DFT results

| Crystal | Symmetry | Functional | Remark | Result | experimental value |
|---|---|---|---|---|---|
| SrAuCrTe₃ | P2₁/m, monoclinic | r²SCAN+rVV10 | - | partial DOS of Sr 4d states at EF per eV and Sr atom 0.019; partial DOS of Au 5d states at EF per eV and Au atom 0.014; partial DOS of Cr 3d states at EF per eV and Cr atom 0.10; partial DOS of Te 5s states at EF per eV and Te atom 0.004; partial DOS of Te 5p states at EF per eV and Te atom 0.047 | - |
| Rb₂MgZnP₂ | Ibam, orthorhombic | hybrid DFT (HSE06) | - | calculated min. direct gap 1.88 eV; bandgap calculated with spin–orbit coupling (SOC) 1.80 eV | - |
| KIn(C2O4)2·4H2O | I41/a | r²SCAN+rVV10 | - | average volume per atom 10.2 Å³ per atom | volume 10.54 Å³/atom (diffraction) |
| YIrGa₄ | Cmcm, orthorhombic | DFT (r2SCAN) | - | spectral reflectance R(λ) at 450 nm 55 %; spectral reflectance R(λ) at 550 nm 58 %; spectral reflectance R(λ) at 633 nm 58 %; spectral reflectance R(λ) at 650 nm 58 % | - |
| BaYGe4N7 | P63mc | DFT (r2SCAN) | - | number of 4p electrons per germanium atom in filled states 1.2; occupied Ge 4p band center relative to the valence band maximum -4.29 eV; number of 2p electrons per nitrogen atom in filled states 4.3; occupied N 2p band center relative to the valence band maximum -2.70 eV | - |
| Hf₂ZrGa₄ | I4/mmm, tetragonal | DFT (r2SCAN) | - | density of states at the Fermi energy including spin-orbit interaction 0.49 per eV per atom | - |
| Bi6ZrO8(PO4)2 | C2 | DFT (r2SCAN) | signs depend on the cell's orientation | NLO coefficient d22 -1.45 pm/V; NLO coefficient d16 -0.86 pm/V; NLO coefficient d23 -0.55 pm/V; NLO coefficient d14 0.02 pm/V | - |
| CeRh2Si | Cmcm | DFT (r2SCAN) | - | bare Drude plasma energy 2.57 eV; minimum Drude plasma frequency over polarization directions 2.08 eV; solar absorptance of an opaque sample 44 %; visible transmittance T_vis at a film thickness of 10 nm 20 %; ⟨ε2^inter⟩ (800–2500 nm) 36 | - |
| Zr2(PO4)2(SO4) | Pc | DFT (r2SCAN) | - | number of 4d electrons per zirconium atom in filled states 1.7; occupied Zr 4d band center relative to the valence band maximum -4.01 eV; number of 3p electrons per phosphorus atom in filled states 1.0; occupied P 3p band center relative to the valence band maximum -4.88 eV; number of 3p electrons per sulfur atom in filled states 1.2; occupied S 3p band center relative to the valence band maximum -6.80 eV | - |
| YIr₂GaSi | P4/nmm, tetragonal | DFT (r2SCAN) | - | interband ε2 at 3 eV 12; interband ε2 at 5 eV 7.4 | - |
| IrPtCuGa | F4̄3m, cubic | DFT (LDA) | - | ΔEf -0.29 eV atom⁻¹ | - |
| AgAlSi₂O₆ | C2/c, monoclinic | DFT (r2SCAN) | - | B0 56 GPa | - |